We ran r2SCAN+rVV10 on Ia-3 Gd2O3(110) on F-43m ZnTe(110) and found that its interface separation energy is 0.538 J m-2, its shortest interfacial contact distance is 1.89 Å and its interface dipole is -1.14 eV. When B4 Nb3(1 0 0) surface [Immm] (film thickness 6.3 Å) is calculated with HSE, the electron work function is 4.1 eV. Measurements on B4 Nb3 (Immm) find a work function of 3.89 eV (298 K). We ran r2SCAN shifted to the HSE06 gap on Ag1 Cs2 O12 Pu3 [R-3m] and found that its theoretical absorption onset energy minus bandgap is 0.06 eV, its optical absorption edge at 10 μm⁻¹ (direct transitions only) is 2.71 eV, its direct-transition absorption coefficient α(589 nm) is 2.0 per μm and its photovoltaic efficiency limit of a 0.5 μm film from direct optical transitions is 20.8 %. We ran HSE06 with spin–orbit coupling on the Ge/HgxZn1−xSe (x = 0.0625) heterojunction, pseudomorphic on Ge(110) (remark: this method failed a lab check: barrier for electrons) and found that its E_c(second layer) - E_c(first layer) is -0.033 eV. We ran HSE on Al1 Cs1 Se3 [Cc] (biaxially strained by +0.8% in the (001) plane) and found that its theoretical E_g is 2.8 eV. We ran r²SCAN on Ca1 Cu1 Ir1 Si2 [I-4m2] and found that its CIE L* is 77, its a* value is 7, its b* (CIELAB color) is 21 and its chroma in the CIE L*a*b* colour space is 22. We ran r2SCAN+rVV10 shifted to the HSE06 gap on C10H10Br4MnN2 [C2/c] and found that its theoretical absorption onset energy minus bandgap is 0.00 eV, its optical absorption edge at 10 μm⁻¹ (direct transitions only) is 2.94 eV, its direct-transition absorption coefficient α(589 nm) is 5.4 per μm and its photovoltaic efficiency limit of a 0.5 μm film from direct optical transitions is 17.5 %. We ran HSE06 with spin–orbit coupling on electrons in Nb2Ir2InSb [I-42d] and found that its Seebeck coefficient α for a doping density of 1e+18/cm³ at 900 K is -575 uV/K, its Seebeck coefficient α for a doping density of 1e+19/cm³ at 900 K is -409 uV/K, its Seebeck coefficient α for a doping density of 1e+20/cm³ at 900 K is -220 uV/K and its Seebeck coefficient α for a doping density of 1e+21/cm³ at 900 K is -76 uV/K. When VMoN [Imma] is calculated with GGA-PBEsol, the formation energy from the elements is -0.7 eV per atom. When half-Heusler CePtBi is calculated with r2SCAN+rVV10 (remark: may be too low, without LO-TO splitting), the upper limit of the phonon spectrum is 152 1/cm. We ran DFT-LDA on C3 N1 Se4 Y8 [R-3m] (remark: doubtful: it includes the strain energy of another functional's geometry) and found that its formation energy from the elements is -1.4 eV per atom. We ran r²SCAN on YMgZr2Ir4 [R-3m] and found that its CIE L* is 72, its a* value is 6, its b* (CIELAB color) is 4 and its chroma in the CIE L*a*b* colour space is 7. We ran HSE on Ca1 Mn1 O3 [Pnma] (remark: without scattering by spins) and found that its lattice contribution to the a-axis thermal conductivity at 300 K (HSE06 + BTE) is 8.88 W/(m·K), its phononic thermal conductivity κ_ph parallel to the crystallographic b axis at 300 K from the BTE at the HSE06 level is 8.54 W/(m·K), its BTE-predicted c-direction phonon thermal conductivity κ_ph at 300 K in HSE06 is 8.32 W/(m·K), its average isotopically pure lattice thermal conductivity at 300 K (BTE, HSE06) is 8.64 W/(m·K) and its maximum directional lattice thermal conductivity κ_lat at T = 300 K (BTE with HSE06 force constants) is 8.88 W/(m·K). Experiment gives it a thermal conductivity of 3.5 W/(m K) (polycrystal, 295 K) and a thermal conductivity of 4.15 W/(m K) (295 K). We ran r²SCAN on TiIrPd [Cmcm] and found that its V/N is 15 Å3/atom. When P1 Pd1 Ru1 [F-43m] is calculated with r²SCAN, the modulus of elasticity in shear is 88.6 GPa, the Young's modulus E is 235 GPa, the Poisson's coefficient ν is 0.33, the crystal density is 9.23 g cm⁻³, the hydrostatic bulk modulus is 226 GPa and the universal anisotropy factor A_U is 1.6. We ran r²SCAN on Fe1 Ni4 S4 [I-42m] and found that its modulus of elasticity in shear is 40.6 GPa, its Young's modulus E is 106 GPa, its Poisson's coefficient ν is 0.31, its crystal density is 5.17 g cm⁻³, its hydrostatic bulk modulus is 94.4 GPa and its universal anisotropy factor A_U is 0.18.